Calculated properties

When ScTiCu4GaAl (P4/mmm) is calculated with r2SCAN, the volume per atom is 13.9 Å^3/atom.
When Gd3Pd7P4 (C2/m) is calculated with r2SCAN, the volume per atom is 16.9 Å^3/atom. In experiments on it, the volume is 16.67 Å³/atom (293 K, diffraction).
When ZrFe4As2 (P42/mnm) is calculated with r2SCAN, the volume per atom is 14.1 Å^3/atom.
When Ta3W2Mo (Cmmm) (-1% equibiaxial strain in (100)) is calculated with EAM (force field), the volume per atom is 16.6 Å^3/atom.